DFT results

crystal  space group  case  theory  remark  result  expt.
Ga₂TeSe  C2/m  2D slab, 3L  MS0  doubtful  electron effective mass 0.21 mₑ  -
CrFeIr₂  Pmmm  -  r2SCAN  -  absolute local spin moment on Cr including SOC 2.52 μB; absolute local spin moment on Fe including SOC 3.10 μB  -
Sn₂Si₃Ge₃  Pm  ε_[001] = -1%, uniaxial  PBEsol  -  minimum optical phonon frequency ω_min at the Γ point (imaginary modes negative) 40.75 cm-1  -
zinc-blende GaSb  F-43m  Zn on Ga's site next to interstitial H  HSE06  -  net magnetic moment of the defect with charge 0 0 μB  -
TaPd4Cu3  I4/mmm  -  r2SCAN  -  N(EF) 0.46 per eV per atom  -
Mn₃(AsO₄)₂  P2₁/c  -  r²SCAN+U shifted to the HSE06 gap  -  static refractive index n(0) 1.79; high-frequency dielectric constant 3.22; 589 nm refractive index 1.82; static electronic birefringence 0.026; birefringence at 589 nm 0.025; constringence 37  -
Ti3Ga2Al  C2/c  -  r2SCAN  -  formation energy per atom -0.46 eV atom⁻¹  -
Rb₃KI₄  Cmmm  (001) plane strained biaxially by -1%  r²SCAN+D3(BJ)-ATM  -  minimum optical phonon frequency ω_min at the Γ point (imaginary modes negative) 23.38 cm-1; mean electronic dielectric constant ε∞ 2.717; isotropically averaged refractive index n(λ → ∞) 1.648  -
BaAl₂TiO₆  R-3  R-3-type order, 67% pairs of dissimilar atoms  rigid-ion Morse (force field)  -  volume per atom 13.7 A^3/atom  -
AgCuAl₂O₄  P-6m2  (0001) plane strained biaxially by -2.4%  PBEsol  -  volume per atom 10.0 A^3/atom  -
IrWO₆  P2₁/c  iridium-193 Mössbauer spectra  r2SCAN  -  Ir IS vs. Ir metal 0.78 mm/s  -
Y5Ni2Te2  Cmcm  -  r²SCAN+rVV10  -  yttrium 4d density of states at the Fermi energy per eV per yttrium atom 1.03; nickel 3d density of states at the Fermi energy per eV per nickel atom 0.38; tellurium 5s density of states at the Fermi energy per eV per tellurium atom 0.011; tellurium 5p density of states at the Fermi energy per eV per tellurium atom 0.11  -
B₄NP₂As  Pm  -  PET-OMAD-S (machine-learned potential)  without LO-TO splitting  top zone-centre optical mode 905 cm-1  -
La₃O₃Se  R-3  -  r²SCAN+SOC  -  VB spin splitting 0.00 meV; coefficient α of the SOC-induced valence-band spin splitting 0.00 eV Å; conduction-band spin splitting 0.00 meV; k-linear conduction-band spin-splitting coefficient 0.00 eV Å  -
HoVO₄  I4₁/amd  -  revPBE+D3  -  C33 300 GPa; C44 45.9 GPa; C66 17.4 GPa  C33 = 310.5 GPa, C44 = 48.5 GPa, C66 = 16.07 GPa
CdGa₄Bi₄S  R3m  -  r²SCAN+rVV10  -  imaginary part of the interband dielectric function at 3 eV 12; imaginary part of the interband dielectric function at 5 eV 8.3  -